{"compound": "SrLa4ON4", "space_group": "I4/m", "method": "r2SCAN with spin–orbit coupling", "Eg (r2SCAN+SOC) [eV]": 0.76}
{"compound": "MnSb2F12", "space_group": "P-1", "method": "HSE06", "computed energy gap [eV]": 4.63}
{"compound": "Ca2InTaO6", "space_group": "P2_1/c", "method": "PBEsol", "static εr": 25.7, "lab value": "static permittivity = 24 (ceramic, at microwave frequency)"}
{"compound": "Ba3Pd2Zn9", "space_group": "Immm", "method": "r2SCAN", "maximum ρλ over the transport axes [×10⁻¹⁶ Ω m²]": 27.6}
{"compound": "alpha-As2Te3", "system": "at T = 300 K", "method": "r2SCAN+rVV10", "κ_lat [W/m·K]": 1.3, "isotope-pure lattice thermal conductivity (LTC) [W/m·K]": 1.3, "κph with boundary scattering for 100 nm grains [W/m·K]": 1.0, "phonon thermal diffusivity [mm²/s]": 0.91, "isochoric heat capacity per unit volume [MJ/(m³ K)]": 1.38, "anharmonic phonon line width in % of frequency (heat-capacity-weighted average)": 2.8, "lab value": "thermal conductivity = 0.025 W/(cm K) (300 K, lattice part)"}
{"compound": "γ-FeO(OH)", "space_group": "Cmc2_1", "method": "HSE06", "largest magnitude of the magnetisation integrated over one Fe-centred atomic sphere [μB]": 4.02, "largest magnitude of the magnetisation integrated over one O-centred atomic sphere [μB]": 0.18, "lab value": "FeO(OH) (Pnma): ordered moment = 3.8 μB (powder, for Fe, quoted from Bocquet and Kennedy)"}
{"compound": "UVO5", "space_group": "Pbcm", "method": "r2SCAN+U", "hole effective mass along a [m0]": 46}
{"compound": "CoPt4", "space_group": "I4/m", "method": "r2SCAN", "Co atomic magnetic moment μ(Co) [μB]": 2.26, "Pt atomic magnetic moment μ(Pt) [μB]": 0.40}
{"compound": "AgBi3S6", "space_group": "P-1", "method": "r2SCAN", "heat of formation [eV per atom]": -0.25}
{"compound": "WC-type NbN", "space_group": "P-6m2", "system": "neutral N monovacancy, N-rich", "method": "r2SCAN", "formation energy before relaxation [eV]": 4.75, "ΔM_net [μB]": 0.0}
{"compound": "Li2CrBr4", "space_group": "C2/m", "system": "lattice parameters set to Li2CrCl4 values", "method": "PBEsol+DMFT", "max. long-lived d moment (PM state) [μB]": 3.969, "largest instantaneous d-shell magnetic moment [μB]": 4.031}
{"compound": "In0.6875Al0.3125Sb/In0.9375Al0.0625As0.125Sb0.875 on InSb(001)", "method": "HSE06 with spin–orbit coupling", "remark": "a layer has next to no gap", "conduction band offset ΔEc (positive if lower in In0.6875Al0.3125Sb) [eV]": -0.426, "valence band offset ΔEv (positive if lower in In0.9375Al0.0625As0.125Sb0.875) [eV]": -0.0401, "computed energy gap of In0.6875Al0.3125Sb [eV]": 0.448, "computed energy gap of In0.9375Al0.0625As0.125Sb0.875 [eV]": -0.0179}